First-principles data

Within HSE06, Sc1 W10 Y1 [C2/m] is found to have an E_form of 0.28 eV per atom. Experimentally, Ni2MnGa (Fm-3m) has a formation enthalpy of -119 kJ/mol (by high-temperature direct reaction calorimetry). Within r²SCAN+D4, Ni2MnGa [Fm-3m] is found to have an E_form of -0.39 eV per atom. As1 Cl6 Cs2 K1 [Fm-3m] was studied in r²SCAN+rVV10, where its E_form equals -1.78 eV per atom. Within HSE06, Ag3 Bi4 La3 [I-43d] (remark: doubtful: it includes the strain energy of another functional's geometry) is found to have an E_form of -0.78 eV per atom. double perovskite Ba2YSbO6 was studied in r2SCAN, where its E_form equals -2.95 eV per atom. Ga1 Mg1 S1 Sb1 [R3m] was studied in LDA (remark: doubtful: it includes the strain energy of another functional's geometry), where its E_form equals -0.70 eV per atom. Within r²SCAN+rVV10, Al1 In4 [I4/m] is found to have an E_form of 0.11 eV per atom. Al1 Ru4 Ti3 [R-3m] was studied in r2SCAN, where its E_form equals -0.87 eV per atom.